[r2SCAN] orthorhombic Mg6LaBa (Amm2): energy above the ground-state hull = 116 meV/atom, crystal binding energy relative to isolated atoms = 2.03 eV/atom, D(E_F) = 1.07 per eV per atom, bare Sommerfeld coefficient = 20.16 mJ/(mol K²), mass density = 2.91 g/cc
[r2SCAN] monoclinic iron monogermanide (FeGe): energy above the ground-state hull = 79 meV/atom, crystal binding energy relative to isolated atoms = 4.24 eV/atom, D(E_F) = 0.45 per eV per atom, bare Sommerfeld coefficient = 2.12 mJ/(mol K²), mass density = 7.52 g/cc [experimental value: FeGe (P213): Sommerfeld coefficient = 10.6 mJ/(mol K²) (at low temperatures, from the heat capacity, on single crystals)]
[r2SCAN] tetragonal Au6PtMg (I4/mmm): energy above the ground-state hull = 18 meV/atom, crystal binding energy relative to isolated atoms = 3.73 eV/atom, D(E_F) = 0.29 per eV per atom, bare Sommerfeld coefficient = 5.52 mJ/(mol K²), mass density = 17.03 g/cc, spin-orbit-corrected formation energy per atom = -0.239 eV/atom
[r²SCAN+rVV10] Cs3Rb2BaI6 (C2/m): energy above the ground-state hull = 61 meV/atom, crystal binding energy relative to isolated atoms = 2.92 eV/atom, D(E_F) = 0.39 per eV per atom, bare Sommerfeld coefficient = 11.0 mJ/(mol K²), mass density = 4.00 g/cc, spin-orbit-corrected formation energy per atom = -1.662 eV/atom
[r2SCAN] orthorhombic Mo5VNb6 (Immm): energy above the ground-state hull = 15 meV/atom, crystal binding energy relative to isolated atoms = 6.06 eV/atom, D(E_F) = 0.64 per eV per atom, bare Sommerfeld coefficient = 18.0 mJ/(mol K²), mass density = 9.06 g/cc
[r2SCAN] rhombohedral Al6Au12Cu (R-3): energy above the ground-state hull = 82 meV/atom, crystal binding energy relative to isolated atoms = 3.73 eV/atom, D(E_F) = 0.36 per eV per atom, bare Sommerfeld coefficient = 16.0 mJ/(mol K²), mass density = 13.3 g/cc, spin-orbit-corrected formation energy per atom = -0.243 eV/atom
[r2SCAN] RuSbAs (P2/m): energy above the ground-state hull = 102 meV/atom, crystal binding energy relative to isolated atoms = 4.17 eV/atom, D(E_F) = 0.03 per eV per atom, bare Sommerfeld coefficient = 0.18 mJ/(mol K²), mass density = 8.53 g/cc, spin-orbit-corrected formation energy per atom = -0.265 eV/atom [experimental value: RuSbAs (loellingite, Pnnm): density = 8.45 g/cm³ (298 K)]
[r2SCAN] orthorhombic SnAuCu14 (Amm2): energy above the ground-state hull = 66 meV/atom, crystal binding energy relative to isolated atoms = 3.78 eV/atom, D(E_F) = 0.33 per eV per atom, bare Sommerfeld coefficient = 12.5 mJ/(mol K²), mass density = 9.94 g/cc, spin-orbit-corrected formation energy per atom = 0.046 eV/atom
[r2SCAN] PuIr2 (Fd-3m): energy above the ground-state hull = 0.0 meV/atom, crystal binding energy relative to isolated atoms = 6.53 eV/atom, D(E_F) = 1.21 per eV per atom, bare Sommerfeld coefficient = 8.55 mJ/(mol K²), mass density = 19.31 g/cc, spin-orbit-corrected formation energy per atom = -0.731 eV/atom [experimental value: formation enthalpy = -195 kJ/mol, or -0.675 eV/atom (298 K, Knudsen effusion mass spectrometry)]
[r2SCAN] cubic CrV6Si (Pm-3): energy above the ground-state hull = 24 meV/atom, crystal binding energy relative to isolated atoms = 4.76 eV/atom, D(E_F) = 0.53 per eV per atom, bare Sommerfeld coefficient = 10.00 mJ/(mol K²), mass density = 6.20 g/cc
[r2SCAN] tetragonal Zn8Rh4Mg (I4/mmm): energy above the ground-state hull = 67 meV/atom, crystal binding energy relative to isolated atoms = 3.07 eV/atom, D(E_F) = 0.29 per eV per atom, bare Sommerfeld coefficient = 8.8 mJ/(mol K²), mass density = 8.06 g/cc
[r2SCAN] monoclinic Ag5Ca4Si3 (Cm): energy above the ground-state hull = 8 meV/atom, crystal binding energy relative to isolated atoms = 3.45 eV/atom, D(E_F) = 0.34 per eV per atom, bare Sommerfeld coefficient = 9.7 mJ/(mol K²), mass density = 5.12 g/cc
[r2SCAN] Mg6Zn5In (P2/m): energy above the ground-state hull = 79 meV/atom, crystal binding energy relative to isolated atoms = 1.73 eV/atom, D(E_F) = 0.32 per eV per atom, bare Sommerfeld coefficient = 9.0 mJ/(mol K²), mass density = 4.44 g/cc
[r2SCAN] tetragonal Bi3Pd12V (P4/mmm): energy above the ground-state hull = 21 meV/atom, crystal binding energy relative to isolated atoms = 4.02 eV/atom, D(E_F) = 0.52 per eV per atom, bare Sommerfeld coefficient = 19.7 mJ/(mol K²), mass density = 12.22 g/cc, spin-orbit-corrected formation energy per atom = -0.187 eV/atom
[r2SCAN] tetragonal Ru2ZrHf3 (P4/mmm): energy above the ground-state hull = 41 meV/atom, crystal binding energy relative to isolated atoms = 6.77 eV/atom, D(E_F) = 0.57 per eV per atom, bare Sommerfeld coefficient = 8.04 mJ/(mol K²), mass density = 12.27 g/cc, spin-orbit-corrected formation energy per atom = -0.550 eV/atom
[r2SCAN] ZrTiCuGa (F-43m): energy above the ground-state hull = 104 meV/atom, crystal binding energy relative to isolated atoms = 4.61 eV/atom, D(E_F) = 0.37 per eV per atom, bare Sommerfeld coefficient = 3.52 mJ/(mol K²), mass density = 6.81 g/cc
[r²SCAN+rVV10] orthorhombic Ag3KBr6 (Cmmm): energy above the ground-state hull = 39 meV/atom, crystal binding energy relative to isolated atoms = 2.59 eV/atom, D(E_F) = 0.31 per eV per atom, bare Sommerfeld coefficient = 7.3 mJ/(mol K²), mass density = 4.79 g/cc
[r2SCAN] Gd2CrN2H2 (I4/mmm): energy above the ground-state hull = 0.0 meV/atom, crystal binding energy relative to isolated atoms = 4.81 eV/atom, D(E_F) = 0.13 per eV per atom, bare Sommerfeld coefficient = 2.17 mJ/(mol K²), mass density = 8.19 g/cc
[r2SCAN] tetragonal ZnNi2Mo (P4/mmm): energy above the ground-state hull = 22 meV/atom, crystal binding energy relative to isolated atoms = 4.23 eV/atom, D(E_F) = 0.70 per eV per atom, bare Sommerfeld coefficient = 6.56 mJ/(mol K²), mass density = 9.47 g/cc
[r2SCAN] Ca3Ag2In7 (R-3m): energy above the ground-state hull = 95 meV/atom, crystal binding energy relative to isolated atoms = 2.77 eV/atom, D(E_F) = 0.36 per eV per atom, bare Sommerfeld coefficient = 10.2 mJ/(mol K²), mass density = 6.25 g/cc
[r2SCAN] monoclinic GaZn2Ca8 (Cm): energy above the ground-state hull = 86 meV/atom, crystal binding energy relative to isolated atoms = 2.16 eV/atom, D(E_F) = 0.68 per eV per atom, bare Sommerfeld coefficient = 17.7 mJ/(mol K²), mass density = 2.33 g/cc
[r2SCAN] orthorhombic Au5Pd5Ba2 (Pmmm): energy above the ground-state hull = 0.0 meV/atom, crystal binding energy relative to isolated atoms = 4.03 eV/atom, D(E_F) = 0.23 per eV per atom, bare Sommerfeld coefficient = 6.6 mJ/(mol K²), mass density = 11.93 g/cc, spin-orbit-corrected formation energy per atom = -0.553 eV/atom
[r2SCAN] orthorhombic Pt2PdSc5 (Pbam): energy above the ground-state hull = 79 meV/atom, crystal binding energy relative to isolated atoms = 5.38 eV/atom, D(E_F) = 0.66 per eV per atom, bare Sommerfeld coefficient = 12.48 mJ/(mol K²), mass density = 7.62 g/cc, spin-orbit-corrected formation energy per atom = -0.930 eV/atom
[r2SCAN] orthorhombic Sc5La5Si6 (Amm2): energy above the ground-state hull = 105 meV/atom, crystal binding energy relative to isolated atoms = 4.88 eV/atom, D(E_F) = 0.65 per eV per atom, bare Sommerfeld coefficient = 24.6 mJ/(mol K²), mass density = 4.57 g/cc
[r2SCAN] orthorhombic SnSc4S2 (Cmcm): energy above the ground-state hull = 19 meV/atom, crystal binding energy relative to isolated atoms = 5.09 eV/atom, D(E_F) = 0.61 per eV per atom, bare Sommerfeld coefficient = 10.15 mJ/(mol K²), mass density = 4.19 g/cc, spin-orbit-corrected formation energy per atom = -1.484 eV/atom
[r²SCAN+rVV10] monoclinic NbZrSe4 (P2/m): energy above the ground-state hull = 59 meV/atom, crystal binding energy relative to isolated atoms = 5.16 eV/atom, D(E_F) = 0.41 per eV per atom, bare Sommerfeld coefficient = 5.76 mJ/(mol K²), mass density = 5.86 g/cc
[r²SCAN+rVV10] monoclinic MnCoCuSe3 (P21/m): energy above the ground-state hull = 133 meV/atom, crystal binding energy relative to isolated atoms = 3.84 eV/atom, D(E_F) = 0.32 per eV per atom, bare Sommerfeld coefficient = 4.50 mJ/(mol K²), mass density = 5.76 g/cc
[r²SCAN+rVV10] monoclinic PuTh2Cs3Se6 (C2/m): energy above the ground-state hull = 12 meV/atom, crystal binding energy relative to isolated atoms = 4.73 eV/atom, D(E_F) = 0.39 per eV per atom, bare Sommerfeld coefficient = 10.9 mJ/(mol K²), mass density = 6.49 g/cc, spin-orbit-corrected formation energy per atom = -1.804 eV/atom
[r2SCAN] CaYMgAl (F-43m): energy above the ground-state hull = 64 meV/atom, crystal binding energy relative to isolated atoms = 3.10 eV/atom, D(E_F) = 0.41 per eV per atom, bare Sommerfeld coefficient = 3.84 mJ/(mol K²), mass density = 2.86 g/cc
[r2SCAN] tetragonal SnRh4La2Sb3 (P-4m2): energy above the ground-state hull = 0.0 meV/atom, crystal binding energy relative to isolated atoms = 4.98 eV/atom, D(E_F) = 0.52 per eV per atom, bare Sommerfeld coefficient = 12.3 mJ/(mol K²), mass density = 8.97 g/cc, spin-orbit-corrected formation energy per atom = -0.927 eV/atom
[r2SCAN] orthorhombic Fe11WY (Imm2): energy above the ground-state hull = 61 meV/atom, crystal binding energy relative to isolated atoms = 4.82 eV/atom, D(E_F) = 0.61 per eV per atom, bare Sommerfeld coefficient = 18.6 mJ/(mol K²), mass density = 8.49 g/cc, spin-orbit-corrected formation energy per atom = 0.056 eV/atom
[r2SCAN] Ba9In3N2 (P-3m1): energy above the ground-state hull = 0.0 meV/atom, crystal binding energy relative to isolated atoms = 3.04 eV/atom, D(E_F) = 0.75 per eV per atom, bare Sommerfeld coefficient = 24.8 mJ/(mol K²), mass density = 4.95 g/cc